Computed values

Li2Fe4S7 in P1, #1, compare: mixture by DFT-PBE => DFT-PBE atomic volume 20.27 A^3/atom, formation energy ΔE_f at the Perdew–Burke–Ernzerhof level -0.536 eV per atom, PBE maximum on-site magnetic moment 2.99 μB
Ta2CN in R-3m, compare: mixture by DFT-PBE => DFT-PBE atomic volume 11.10 A^3/atom, formation energy ΔE_f at the Perdew–Burke–Ernzerhof level -0.772 eV per atom
AlAsO4 in Cmmm, #65, compare: structure by DFT-PBE => DFT-PBE atomic volume 9.32 A^3/atom, formation energy ΔE_f at the Perdew–Burke–Ernzerhof level -1.908 eV per atom; vs experiment: AlAsO4 (P3121): volume = 13.66 Å³/atom (diffraction), formation enthalpy = -1431.1 kJ/mol (298.15 K)
YCoGa2 in Cmcm, compare: mixture by DFT-PBE => DFT-PBE atomic volume 17.46 A^3/atom, formation energy ΔE_f at the Perdew–Burke–Ernzerhof level -0.535 eV per atom